At the DFT-r2SCAN level, V6FePt (Pm-3) (remark: metallic, and in good metals electrons carry most of the heat) shows a bulk/shear modulus ratio of 1.84, a speed of sound (longitudinal) of 6.46 km/s, a shear sound velocity of 3.63 km/s, a mean sound velocity v_m of 4.03 km/s, a Debye temperature of 509 K and a lower limit of lattice thermal conductivity of 1.4 W/mK.

According to r2SCAN+rVV10, Y4SnTe3 (I4/mmm) (remark: metallic, and in good metals electrons carry most of the heat) has a bulk/shear modulus ratio of 1.74, a speed of sound (longitudinal) of 4.34 km/s, a shear sound velocity of 2.47 km/s, a mean sound velocity v_m of 2.75 km/s, a Debye temperature of 266 K and a lower limit of lattice thermal conductivity of 0.54 W/mK.

According to DFT-r2SCAN, Sc6P2S3 (C2/m) (remark: metallic, and in good metals electrons carry most of the heat) has a bulk/shear modulus ratio of 1.54, a speed of sound (longitudinal) of 7.10 km/s, a shear sound velocity of 4.19 km/s, a mean sound velocity v_m of 4.64 km/s, a Debye temperature of 516 K and a lower limit of lattice thermal conductivity of 1.2 W/mK.

According to r2SCAN+rVV10, chalcopyrite ZnSnSb2 has a bulk/shear modulus ratio of 1.84, a speed of sound (longitudinal) of 3.89 km/s, a shear sound velocity of 2.18 km/s, a mean sound velocity v_m of 2.43 km/s, a Debye temperature of 230 K and a lower limit of lattice thermal conductivity of 0.46 W/mK. Measurements on it find a longitudinal speed of sound of 4.028 km/s (polycrystal, 295 K, ultrasonic pulse echo), a transverse speed of sound of 2.302 km/s (polycrystal, 295 K, ultrasonic pulse echo), a mean speed of sound of 2.558 km/s (polycrystal, 295 K, Debye average of pulse-echo speeds extrapolated to zero porosity) and a Debye temperature of 243 K (polycrystal, from elastic constants, from pulse-echo speeds of sound extrapolated to zero porosity).

According to DFT-r2SCAN, La3Pt8Au (R3m) (remark: metallic, and in good metals electrons carry most of the heat) has a bulk/shear modulus ratio of 2.68, a speed of sound (longitudinal) of 3.84 km/s, a shear sound velocity of 1.92 km/s, a mean sound velocity v_m of 2.15 km/s, a Debye temperature of 238 K and a lower limit of lattice thermal conductivity of 0.59 W/mK.

At the r2SCAN+rVV10 level, TaSbSe4 (C2/m) (remark: metallic, and in good metals electrons carry most of the heat) shows a bulk/shear modulus ratio of 1.42, a speed of sound (longitudinal) of 3.11 km/s, a shear sound velocity of 1.87 km/s, a mean sound velocity v_m of 2.07 km/s, a Debye temperature of 209 K and a lower limit of lattice thermal conductivity of 0.44 W/mK.

At the DFT-r2SCAN level, La2Cu2O2SeS (P4mm) shows a bulk/shear modulus ratio of 2.15, a speed of sound (longitudinal) of 4.63 km/s, a shear sound velocity of 2.48 km/s, a mean sound velocity v_m of 2.77 km/s, a Debye temperature of 318 K and a lower limit of lattice thermal conductivity of 0.79 W/mK.

At the DFT-r2SCAN level, Y11Sn10 (I4/mmm) (remark: metallic, and in good metals electrons carry most of the heat) shows a bulk/shear modulus ratio of 1.76, a speed of sound (longitudinal) of 4.34 km/s, a shear sound velocity of 2.47 km/s, a mean sound velocity v_m of 2.74 km/s, a Debye temperature of 270 K and a lower limit of lattice thermal conductivity of 0.57 W/mK.

According to DFT-r2SCAN, LiErS2 (R-3m) has a bulk/shear modulus ratio of 1.60, a speed of sound (longitudinal) of 4.44 km/s, a shear sound velocity of 2.59 km/s, a mean sound velocity v_m of 2.87 km/s, a Debye temperature of 316 K and a lower limit of lattice thermal conductivity of 0.73 W/mK.

At the DFT-r2SCAN level, MnZr2S4 (C2/m) (remark: metallic, and in good metals electrons carry most of the heat) shows a bulk/shear modulus ratio of 1.63, a speed of sound (longitudinal) of 5.45 km/s, a shear sound velocity of 3.17 km/s, a mean sound velocity v_m of 3.51 km/s, a Debye temperature of 388 K and a lower limit of lattice thermal conductivity of 0.90 W/mK.

According to DFT-r2SCAN, SrPt3Ge (P4/nmm) (remark: metallic, and in good metals electrons carry most of the heat) has a bulk/shear modulus ratio of 2.41, a speed of sound (longitudinal) of 4.02 km/s, a shear sound velocity of 2.08 km/s, a mean sound velocity v_m of 2.33 km/s, a Debye temperature of 258 K and a lower limit of lattice thermal conductivity of 0.63 W/mK.

At the DFT-r2SCAN level, MgRh6Al5 (Immm) (remark: metallic, and in good metals electrons carry most of the heat) shows a bulk/shear modulus ratio of 1.69, a speed of sound (longitudinal) of 6.67 km/s, a shear sound velocity of 3.83 km/s, a mean sound velocity v_m of 4.26 km/s, a Debye temperature of 534 K and a lower limit of lattice thermal conductivity of 1.4 W/mK.

According to r2SCAN+U, MgMo2O2(PO4)2 (P1) has a bulk/shear modulus ratio of 1.92, a speed of sound (longitudinal) of 6.28 km/s, a shear sound velocity of 3.48 km/s, a mean sound velocity v_m of 3.88 km/s, a Debye temperature of 498 K and a lower limit of lattice thermal conductivity of 1.4 W/mK.

According to DFT-r2SCAN, YTiSi3 (P63/mmc) (remark: metallic, and in good metals electrons carry most of the heat) has a bulk/shear modulus ratio of 1.69, a speed of sound (longitudinal) of 7.00 km/s, a shear sound velocity of 4.03 km/s, a mean sound velocity v_m of 4.47 km/s, a Debye temperature of 507 K and a lower limit of lattice thermal conductivity of 1.2 W/mK.

According to DFT-r2SCAN, ordered Sr0.5Ca1.5Sn (Pmc21) has a bulk/shear modulus ratio of 1.61, a speed of sound (longitudinal) of 4.05 km/s, a shear sound velocity of 2.36 km/s, a mean sound velocity v_m of 2.62 km/s, a Debye temperature of 241 K and a lower limit of lattice thermal conductivity of 0.47 W/mK.

At the DFT-r2SCAN level, YSc5Mg6 (Immm) (remark: metallic, and in good metals electrons carry most of the heat) shows a bulk/shear modulus ratio of 1.59, a speed of sound (longitudinal) of 5.90 km/s, a shear sound velocity of 3.45 km/s, a mean sound velocity v_m of 3.83 km/s, a Debye temperature of 395 K and a lower limit of lattice thermal conductivity of 0.86 W/mK.

According to DFT-r2SCAN, HfNb8 (C2/m) (remark: metallic, and in good metals electrons carry most of the heat) has a bulk/shear modulus ratio of 6.72, a speed of sound (longitudinal) of 4.60 km/s, a shear sound velocity of 1.62 km/s, a mean sound velocity v_m of 1.84 km/s, a Debye temperature of 208 K and a lower limit of lattice thermal conductivity of 0.63 W/mK.

According to r2SCAN+rVV10, La3SeS3 (R-3) (remark: metallic, and in good metals electrons carry most of the heat) has a bulk/shear modulus ratio of 2.15, a speed of sound (longitudinal) of 4.69 km/s, a shear sound velocity of 2.51 km/s, a mean sound velocity v_m of 2.81 km/s, a Debye temperature of 277 K and a lower limit of lattice thermal conductivity of 0.59 W/mK.

At the r2SCAN+U level, MnPdRuO6 (C2/c) shows a bulk/shear modulus ratio of 2.03, a speed of sound (longitudinal) of 6.53 km/s, a shear sound velocity of 3.56 km/s, a mean sound velocity v_m of 3.97 km/s, a Debye temperature of 539 K and a lower limit of lattice thermal conductivity of 1.6 W/mK.

According to r2SCAN+rVV10, W(PO4)2 (P-3m1) has a bulk/shear modulus ratio of 1.33, a speed of sound (longitudinal) of 6.11 km/s, a shear sound velocity of 3.74 km/s, a mean sound velocity v_m of 4.13 km/s, a Debye temperature of 541 K and a lower limit of lattice thermal conductivity of 1.5 W/mK.

At the r2SCAN+U level, Zn2CoTeO6 (C2/c) shows a bulk/shear modulus ratio of 2.84, a speed of sound (longitudinal) of 6.16 km/s, a shear sound velocity of 3.01 km/s, a mean sound velocity v_m of 3.39 km/s, a Debye temperature of 447 K and a lower limit of lattice thermal conductivity of 1.3 W/mK.

At the DFT-r2SCAN level, Ba2NdSbO6 (Fm-3m) shows a bulk/shear modulus ratio of 1.97, a speed of sound (longitudinal) of 5.88 km/s, a shear sound velocity of 3.24 km/s, a mean sound velocity v_m of 3.61 km/s, a Debye temperature of 427 K and a lower limit of lattice thermal conductivity of 1.1 W/mK.

According to DFT-r2SCAN, MoMnAs2 (Pmn21) (remark: metallic, and in good metals electrons carry most of the heat) has a bulk/shear modulus ratio of 1.46, a speed of sound (longitudinal) of 5.42 km/s, a shear sound velocity of 3.24 km/s, a mean sound velocity v_m of 3.59 km/s, a Debye temperature of 423 K and a lower limit of lattice thermal conductivity of 1.0 W/mK.

At the DFT-r2SCAN level, Hf2MnCoIr2Al2 (P-4m2) (remark: metallic, and in good metals electrons carry most of the heat) shows a bulk/shear modulus ratio of 2.26, a speed of sound (longitudinal) of 4.75 km/s, a shear sound velocity of 2.51 km/s, a mean sound velocity v_m of 2.80 km/s, a Debye temperature of 336 K and a lower limit of lattice thermal conductivity of 0.88 W/mK.